scheelite LiYF4: calculated and measured properties

C33: calculated: B3LYP 161 GPa; DFT-PBEsol 164 GPa; HSEsol 176 GPa; r2SCAN0 179 GPa; DFT-r2SCAN 171 GPa; rev-vdW-DF2 161 GPa; DFT-PBE 150 GPa; r2SCANh 174 GPa; HSE06+D3 175 GPa; SCAN 176 GPa; DFT-HSE06 165 GPa; DFT (LDA) 184 GPa; RPBE 130 GPa; PBE0 166 GPa | lab: 156 GPa (ultrasonic)
C11: calculated: PBE0 125 GPa; SCAN 128 GPa; DFT-HSE06 125 GPa; B3LYP 123 GPa; DFT-PBEsol 122 GPa; r2SCAN+D3 129 GPa; r2SCAN+D4 128 GPa; BLYP 114 GPa; rev-vdW-DF2 119 GPa; DFT-r2SCAN 126 GPa; vdW-DF3-opt2 121 GPa; DFT-PBE 117 GPa; DFT (LDA) 135 GPa; rVV10 123 GPa | lab: 121 GPa (tetragonal, single crystal, 298 K)
Poisson's ratio: calculated: SCAN 0.327; DFT-r2SCAN 0.33; HSE06+D3 0.326; vdW-DF2 0.313; DFT-PBE 0.316; r2SCAN+rVV10 0.337; vdW-DF3-opt2 0.334; PBE0 0.316; DFT-HSE06 0.316; r2SCAN+D3 0.334; DFT (LDA) 0.344; PBE+D3 0.325; rev-vdW-DF2 0.326; DFT-PBEsol 0.329 | lab: 0.33 (laser rod material); 0.32
Density: calculated: PBE0 3.97 g/cm³; r2SCAN0 4.05 g/cm³; DFT-PBEsol 4.025 g/cm³; rVV10 3.91 g/cm³; r2SCAN+rVV10 4.05 g/cm³; DFT-r2SCAN 4 g/cm³; DFT-PBE 3.86 g/cm³; DFT-HSE06 3.97 g/cm³ | lab: 3.99 g/cm³ (tetragonal, single crystal, undoped); 3.98 g/cm³ (scheelite); 3.968 g/cm³
Lattice thermal conductivity at 300 K: calculated: DFT-r2SCAN 5.7 W/(m K); Boltzmann equation in the hybrid HSE06 5.3 W/(m K); Boltzmann equation in PET-MAD, on a structure that the potential relaxed and DFT didn't, by the Boltzmann equation in a learned potential 5.69 W/(m K); Boltzmann equation in r2SCAN 5.69 W/(m K); Slack's formula on r2SCAN's elastic constants 2.4 W/(m K) | lab: 6 W/(m K) (thermal conductivity, laser rod material)
Young's modulus: calculated: PBE0 93.5 GPa; DFT-PBE 85.8 GPa; DFT-r2SCAN 90 GPa; vdW-DF2 88.6 GPa; DFT-HSE06 93 GPa; RPBE 80.4 GPa; rev-vdW-DF2 86.5 GPa; r2SCANh 91.4 GPa; r2SCAN+D3 89.3 GPa; r2SCAN+D4 90 GPa; DFT-PBEsol 86.5 GPa; DFT (LDA) 90.4 GPa; r2SCAN+rVV10 89 GPa; PBE+D3 87.1 GPa | lab: 76 GPa (laser rod material); 75 GPa (tetragonal, single crystal, 300 K); 75.8 GPa (tetragonal); 92 GPa (Voigt average of ultrasonic elastic constants)
C13: calculated: vdW-DF-cx 59.7 GPa; DFT-r2SCAN 64.9 GPa; B3LYP 60.1 GPa; PBE0 61.7 GPa; r2SCAN+D4 66.1 GPa; DFT (LDA) 74.6 GPa; PBE+D3 60.6 GPa; DFT-PBEsol 62.7 GPa; vdW-DF3-opt2 62.6 GPa; DFT-PBE 56.5 GPa; revPBE 49 GPa; HSE06+D3 66.4 GPa; r2SCANh 65.6 GPa; DFT-HSE06 61.5 GPa | lab: 52.6 GPa (ultrasonic)
C66: calculated: BLYP 26 GPa; RPBE 23.7 GPa; DFT-PBEsol 21.9 GPa; DFT-PBE 24.1 GPa; SCAN 24.1 GPa; r2SCAN+D4 23.4 GPa; PBE0 26.3 GPa; r2SCAN+D3 22.8 GPa; revPBE 23.3 GPa; DFT-r2SCAN 23.3 GPa; DFT (LDA) 22.3 GPa; r2SCAN0 25.6 GPa; DFT-HSE06 26.3 GPa; rVV10 23.5 GPa | lab: 17.7 GPa (tetragonal, single crystal, 298 K)
Bulk modulus: calculated: rVV10 84.6 GPa; HSEsol 89 GPa; vdW-DF2 79.1 GPa; DFT-PBE 77.9 GPa; vdW-DF3-opt2 84.6 GPa; DFT (LDA) 96.7 GPa; PBE+D3 82.7 GPa; r2SCAN0 90.5 GPa; BLYP 75.4 GPa; r2SCAN+D3 89.9 GPa; DFT-PBEsol 84.3 GPa; DFT-HSE06 84.5 GPa; PBE0 84.7 GPa; revPBE 69.9 GPa | lab: 81 GPa (Voigt average of ultrasonic elastic constants); 80 GPa (equation-of-state fit to experimental data)
Highest zone-center phonon (calculated without LO-TO splitting): calculated: DFT-r2SCAN 473 cm⁻¹; r2SCAN0 476 cm⁻¹; HSEsol 465 cm⁻¹; DFT (LDA) 500 cm⁻¹; LAK 500 cm⁻¹; vdW-DF2 452 cm⁻¹; optB86b-vdW 472 cm⁻¹; DFT-HSE06 449 cm⁻¹; r2SCANh 474 cm⁻¹; PBEsol, harmonic, on the crystal relaxed again in that 453 cm⁻¹; PBE0 450 cm⁻¹; vdW-DF3-opt2 473 cm⁻¹; DFT-PBEsol 453 cm⁻¹; DFT-PBE 429 cm⁻¹ | lab: 447 cm⁻¹ (Raman)